Calculated properties

compound, symmetry, case, functional, calculated smallest valence-to-conduction band gap at the same k-point [eV], lab value
rhombohedral zinc metagermanate, R-3c, -, HSE06@PBE, 3.359, -
wurtzite zinc sulfide, -, pressurized to 10 GPa, GW (G0W0 from PBE), 3.925, "ZnS (2H, P63mc) at ambient pressure: band gap 3.91 eV (2 K, gap at Gamma)"
orthorhombic Cs2Pb2ClBr5, Fmm2, (010)-plane biaxial strain: -1.6%, PBE0@PBE, 2.928, -
wurtzite BP, P63mc, at 8 GPa, PBE+D3(BJ), 2.765, "BP (F-43m): smallest direct gap 4.25 eV (film, photo- and electroreflectance)"
tetragonal LiPGeO4, I-4, -, GGA-PBEsol, 3.009, -
hexagonal calcium selenide, P63/mmc, -, GGA-PBEsol, 2.455, CaSe (Fm-3m): smallest direct gap 4.9 eV
cubic BAs, F-43m, -, DFT-LDA, 3.274, "smallest direct gap 4.12 eV (zinc blende, 300 K, spectroscopic ellipsometry)"
monoclinic Ge3Si3N8, C2, shear strain of +4.5% between the [010] and [001] directions, DFT-LDA, 3.091, -
GeSe, -, "sheet, on the lattice of SnSe", rSCAN, 1.786, -
half-Heusler titanium cobalt antimonide, -, -, GW (G0W0 from PBE), 2.151, -
hexagonal KMgSb, P63mc, -, PBE+D3(BJ), 0.651, -
zinc-blende GaAs, F-43m, -3% biaxial strain in the (001) plane, GGA-PBEsol, 0.522, unstrained GaAs (F-43m): band gap 1.43 eV (bulk)
InGaN2, P-4m2, -, B3LYP, 1.695, "In0.5Ga0.5N (alloy, wurtzite, P63mc): band gap 1.75 eV (film, 295 K, optical absorption)"
monoclinic hafnium germanate, P2/c, -, HSEsol, 5.278, -
SnSiO4, Cmmm, "(010) surface, 6.4 Å film", GGA-PBE, 1.731, -
CuAu-ordered Ga2PAs, P-4m2, (001)-plane biaxial strain: +1.5%, PBE+D3(BJ), 0.882, "GaP0.5As0.5 (alloy, F-43m): smallest direct gap 2.04 eV (polycrystal, 1e+17 carriers per cm³, 300 K, electroreflectance)"
Na2Te, Fm-3m, -, GW (G0W0 from LDA), 3.269, -
tetragonal lead titanate, P4mm, (001)-plane biaxial strain: +1.6%, PW91, 1.923, -
rock-salt PbTe, Fm-3m, -, GGA-PBEsol, 0.650, "smallest direct gap 0.32 eV (rocksalt, 300 K, direct)"
tetragonal GeSiC2, P-4m2, -, GGA-PBE, 1.861, -
trigonal Cd2SSe, P3m1, -, PW91, 0.707, -
trigonal silicon carbide, P3m1, (10-10)-plane biaxial strain: +1.2%, PBE+D4, 3.015, "unstrained SiC (cubic, F-43m): smallest direct gap 6.0 eV (300 K)"
rhombohedral cesium hexafluoroniobate, R-3, -, PW91, 5.433, -
tetragonal KLiS, P4/nmm, -, r2SCAN meta-GGA, 3.795, -